DFT results

[HSE06] AlGaSe5 (#82): calculated band gap = 2.39 eV
[GW (G0W0 from r²SCAN)] Sn2OF5 (C2/m): calculated band gap = 4.85 eV
[r2SCAN] AgCu2F8 (#23): calculated band gap = 0.49 eV
[MS1] GeScGaTe4 (#82): calculated band gap = 0.42 eV
[r2SCAN] Ca3La2Au4 (#14): calculated band gap = 0.00 eV
[HSE12s] Y2Ta2C3(0 0 1) (#12), 10.9 Å thin film: calculated band gap = 0.00 eV
[r2SCAN] ScPtCu2 (Pmmn): calculated band gap = 0.00 eV
[HSE06@PBE] HfWO5 (#6), biaxial ε_∥ = -1%, (001) plane: calculated band gap = 3.22 eV
[HSE06] YbZn2Sb2 (#164): calculated band gap = 0.00 eV
[WC] MgTi2Mo (P4/mmm): calculated band gap = 0.00 eV
[HSE06] 1T-PtS2 (P-3m1): calculated band gap = 1.22 eV; vs expt.: band gap 0.7 eV (powder, quoted from Hulliger)
[PBEsol] tantalum monoboride (#225): calculated band gap = 0.00 eV; vs expt.: TaB (Cmcm): band gap 0 eV (a metal, no gap)
[HISS] TiNb15 (Pm-3m), +2.4% biaxial strain in the (110) plane, other dimensions held: calculated band gap = 0.00 eV
[HSE06] NaBa3Sm3Si6O20 (#40) (remark: 4f levels left out): calculated band gap = 6.36 eV
[r2SCAN] NaLuTi2O6 (#26): calculated band gap = 3.32 eV
[HSE06] Li4CoTiO6 (#5): calculated band gap = 2.96 eV
[PBEsol+DMFT] NiSbO4 (I41md): calculated band gap = 0.00 eV
[HSE06] Ag2ZrTeO6 (R-3): calculated band gap = 3.53 eV
[HSE06] TiHfTaSe6 (#156): calculated band gap = 0.00 eV
[G0W0 from HSE06 with spin-orbit coupling] hübnerite (manganese tungsten oxide), cell and ions relaxed in r2SCAN+U: calculated band gap = 3.95 eV
[r²SCAN+rVV10] C18H18N2O6 (#2): calculated band gap = 2.77 eV
[AM05] In2Al2NP3 (#38): calculated band gap = 0.00 eV
[HSE06] LiTlMoF6 (#5): calculated band gap = 2.32 eV
[r2SCAN] magnesium tetraboride (#62): calculated band gap = 0.45 eV
[r2SCAN] K2NiF4-type Sr2MoO4, +3.6% shear deformation between [110] and [001]: calculated band gap = 0.00 eV; vs expt.: unstrained Sr2MoO4 (I4/mmm): band gap 0 eV (a metal, no gap)
[HSE06] SrCaAg2Cl6 (#146): calculated band gap = 4.07 eV
[SCAN+rVV10] Po3AsP (#13), biaxial ε_∥ = +1.5%, (100) plane: calculated band gap = 0.00 eV
[HSE03] HfNiGe(1 1 0) (#216), 10.2 Å thin film: calculated band gap = 0.00 eV
[GW (G0W0 from HSE06)] Ba3SrNb2O9 (#164): calculated band gap = 5.01 eV
[HSE06] C10H4F2O2S (#62): calculated band gap = 4.33 eV
[HSE06] BeSnP2 (#115): calculated band gap = 1.18 eV
[HISS] TiNbAs (P4/nmm), on the lattice of TiNbSb: calculated band gap = 0.00 eV